First-principles data

compound  space group  system  experimental value  method  result
monolayer PtSTe stacked on monolayer WTe2  -  -  -  r2SCAN+rVV10  binding energy 15.72 meV/Å²; spacing 3.885 Å; interface dipole 0.019 eV
C4H20B20Te4  P-1  -  -  r2SCAN+rVV10 shifted to the HSE06 gap  refractive index at long wavelengths 2.04; electronic permittivity 4.17; refractive index at 589 nm 2.11; birefringence at long wavelengths 0.238; birefringence at 589 nm 0.299; Abbe number 18
UFe2Ge2  I4/mmm  -  -  r2SCAN  absorption of a small sphere in water (400 to 700 nm) 17 μm²/μm³; absorption of a small sphere in water (700 to 1350 nm) 6.2 μm²/μm³
Ga2Cd3Te6  No. 5  -  -  r2SCAN  bulk modulus 32 GPa
ScMgB4  Pmma  -  -  r2SCAN with the coupling to phonons  Sommerfeld coefficient γ in r2SCAN 2.48 mJ/(mol K²)
TlRb3Cl6  No. 14  -  volume 31.35 Å³/atom (diffraction)  r2SCAN+rVV10  volume 30.6 Å³ per atom
Ag2CaO4  No. 88  -  -  r2SCAN  bulk modulus 111 GPa
GaBiO3  No. 8  -  -  PBEsol  hole mass (harmonic mean over directions) 0.831 m_e
Sc3B3N  No. 166  -  -  PBEsol  volume 11.3 Å³ per atom
Pt3Au  Pm-3m  -  -  r2SCAN  density of states within about 0.2 eV of the Fermi level 0.964 states/eV per atom; mean Fermi velocity 4.306 10⁵ m/s
rhodium silicide  No. 14  holes  -  HSE06 with spin–orbit coupling  Seebeck coefficient at 600 K (doping 1e+18 per cm³) -6 μV/K; Seebeck coefficient at 600 K (doping 1e+19 per cm³) -5 μV/K; Seebeck coefficient at 600 K (doping 1e+20 per cm³) 6 μV/K; Seebeck coefficient at 600 K (doping 1e+21 per cm³) 38 μV/K
spinel ZnAl2S4(110)/orthorhombic YAlO3(100) interface  -  -  -  r2SCAN+rVV10  work of separation 1.12 J/m²; shortest distance across 1.73 Å; interface dipole 0.69 eV